First-principles data

compound  symmetry  theory  remark  result  measured
CaTiFe4P4  Amm2  r2SCAN+rVV10  -  largest atomic moment 1.86 μB; magnetisation 0.05 T; size of the spin polarisation at Fermi level 3 %; lead of parallel spins over the best other order -61.6 meV per magnetic atom  -
Mg4Ni3O8  I4/mmm  r2SCAN+U  -  largest atomic moment 1.65 μB; magnetisation 0.00 T; lead of parallel spins over the best other order -126 meV per magnetic atom  -
LiFe4RuO8  C2/m  r2SCAN+U  -  largest atomic moment 3.91 μB; magnetisation 0.08 T; lead of parallel spins over the best other order -178 meV per magnetic atom  -
orthorhombic Mn2PbO4  C222_1, no. 20  r2SCAN+U+rVV10  -  largest atomic moment 3.25 μB; magnetisation 0.00 T; lead of parallel spins over the best other order -23.9 meV per magnetic atom  -
monoclinic CuTl2F4  C2/m, no. 12  r2SCAN  -  largest atomic moment 0.74 μB; magnetisation 0.00 T; lead of parallel spins over the best other order -5 meV per magnetic atom  -
tetragonal MnLaPO  P4/nmm, no. 129  r2SCAN  -  largest atomic moment 3.72 μB; magnetisation 0.00 T; lead of parallel spins over the best other order -534.2 meV per magnetic atom  ordered moment = 3.28 μB (ZrCuSiAs type tetragonal, powder, for Mn, neutron diffraction)
tetragonal Ga8Mn4Sc  I4/mmm, no. 139  r2SCAN  the magnetic order is undecided  largest atomic moment 2.74 μB; magnetisation 0.60 T; size of the spin polarisation at Fermi level 37 %; lead of parallel spins over the best other order 3 meV per magnetic atom  -
12R-FeBaO3  -  r2SCAN+U  -  largest atomic moment 3.67 μB; magnetisation 0.45 T; size of the spin polarisation at Fermi level 100 %; lead of parallel spins over the best other order -18 meV per magnetic atom  FeBaO3 (cubic perovskite, Pm-3m): saturation moment per atom = 0.7 μB (powder, in a saturating field, magnetisation)
tetragonal iron(II) molybdate (FeMoO4)  I4_1/a, no. 88  r2SCAN  -  largest atomic moment 3.50 μB; magnetisation 0.00 T; lead of parallel spins over the best other order -7 meV per magnetic atom  -
Cs2HgNiBr6  P-6m2  r2SCAN  -  largest atomic moment 1.56 μB; magnetisation 0.00 T; lead of parallel spins over the best other order -3 meV per magnetic atom  -
rhombohedral Be9Ti2La  R-3m, no. 166  PBE  -  largest atomic moment 0.64 μB; magnetisation 0.17 T; size of the spin polarisation at Fermi level 14 %; lead of parallel spins over the best other order 6 meV per magnetic atom  -
CsCrOF2  Cmcm  r2SCAN+rVV10  -  largest atomic moment 2.24 μB; magnetisation 0.00 T; lead of parallel spins over the best other order -112 meV per magnetic atom  -
Nb2FeSi2  C2/m  r2SCAN  -  largest atomic moment 1.15 μB; magnetisation 0.00 T; size of the spin polarisation at Fermi level 0.0 %; lead of parallel spins over the best other order -31 meV per magnetic atom  -
cubic AlTi2Li  Fm-3m, no. 225  r2SCAN  -  largest atomic moment 0.89 μB; magnetisation 0.00 T; size of the spin polarisation at Fermi level 0.0 %; lead of parallel spins over the best other order -19 meV per magnetic atom  -
triclinic MnLiF4  P-1, no. 2  r2SCAN+U  the magnetic order is undecided  largest atomic moment 3.27 μB; magnetisation 0.48 T; lead of parallel spins over the best other order 0.0 meV per magnetic atom  -
hexagonal Co3Ta  P6_3/mmc, no. 194  r2SCAN  -  largest atomic moment 1.10 μB; magnetisation 0.00 T; size of the spin polarisation at Fermi level 0.0 %; lead of parallel spins over the best other order -5 meV per magnetic atom  -
NbTcO4  I41md  r2SCAN  -  largest atomic moment 1.02 μB; magnetisation 0.00 T  -
MnIrBe2  Fm-3m  r2SCAN  -  largest atomic moment 3.35 μB; magnetisation 0.00 T; size of the spin polarisation at Fermi level 0.0 %; lead of parallel spins over the best other order -26.6 meV per magnetic atom  -
hexagonal Rh2Ni2Y3I  P-6m2, no. 187  r2SCAN+rVV10  the magnetic order is undecided  largest atomic moment 0.26 μB; magnetisation 0.00 T; size of the spin polarisation at Fermi level 0.0 %; lead of parallel spins over the best other order -0.5 meV per magnetic atom  -
tetragonal Ni2Ce3B2N3  I4/mmm, no. 139  r2SCAN  -  largest atomic moment 0.51 μB; magnetisation 0.17 T; size of the spin polarisation at Fermi level 11 %; lead of parallel spins over the best other order 4 meV per magnetic atom  -
Ag2FeCl4  Cmmm  r2SCAN+rVV10  -  largest atomic moment 3.56 μB; magnetisation 0.00 T; lead of parallel spins over the best other order -3 meV per magnetic atom  -
cubic Re7U4Si6  Im-3m, no. 229  PBE  -  largest atomic moment 0.24 μB; magnetisation 0.04 T; size of the spin polarisation at Fermi level 22 %; lead of parallel spins over the best other order 2 meV per magnetic atom  -
tetragonal MnLa3PO3Te  P4/nmm, no. 129  r2SCAN  -  largest atomic moment 3.76 μB; magnetisation 0.00 T; lead of parallel spins over the best other order -523 meV per magnetic atom  -
cubic perovskite NiTlF3  -  r2SCAN+U  -  largest atomic moment 1.75 μB; magnetisation 0.00 T; lead of parallel spins over the best other order -60 meV per magnetic atom  NiTlF3 (6H, P63/mmc): saturation moment per atom = 0.084 μB (77 K)
trigonal UAg2Cl6  P-3, no. 147  r2SCAN+rVV10  the magnetic order is undecided  largest atomic moment 1.92 μB; magnetisation 0.12 T; lead of parallel spins over the best other order 0.0 meV per magnetic atom  -
Cs2MnGeF6  Amm2  r2SCAN+rVV10  -  largest atomic moment 4.15 μB; magnetisation 0.00 T; lead of parallel spins over the best other order -20 meV per magnetic atom  -
orthorhombic FeCsOS  Ima2, no. 46  r2SCAN  -  largest atomic moment 3.29 μB; magnetisation 0.00 T; lead of parallel spins over the best other order -540 meV per magnetic atom  -
rhombohedral ScNi3Zn2O8  R-3m, no. 166  r2SCAN  -  largest atomic moment 0.88 μB; magnetisation 0.24 T; size of the spin polarisation at Fermi level 100 %; lead of parallel spins over the best other order 11 meV per magnetic atom  -
hexagonal barium monoferrite (BaFe2O4)  P6_322, no. 182  r2SCAN+rVV10  -  largest atomic moment 3.43 μB; magnetisation 0.00 T; lead of parallel spins over the best other order -508 meV per magnetic atom  BaFe2O4 (gamma, stuffed tridymite, orthorhombic Cmc2_1, Cmc21): ordered moment = 3.74 μB (for Fe, 300 K, neutron powder diffraction)
tetragonal Cr2NdBaO6  P4/mmm, no. 123  PBE  4f moments left out  largest atomic moment 1.85 μB; lead of parallel spins over the best other order -109 meV per magnetic atom  -
tetragonal MnC2N2  P4_2nm, no. 102  r2SCAN  -  largest atomic moment 3.82 μB; magnetisation 0.00 T; lead of parallel spins over the best other order -84 meV per magnetic atom  -
hexagonal Pb3FeO5H  P6_3, no. 173  r2SCAN+U  -  largest atomic moment 3.94 μB; magnetisation 0.00 T; lead of parallel spins over the best other order -8 meV per magnetic atom  -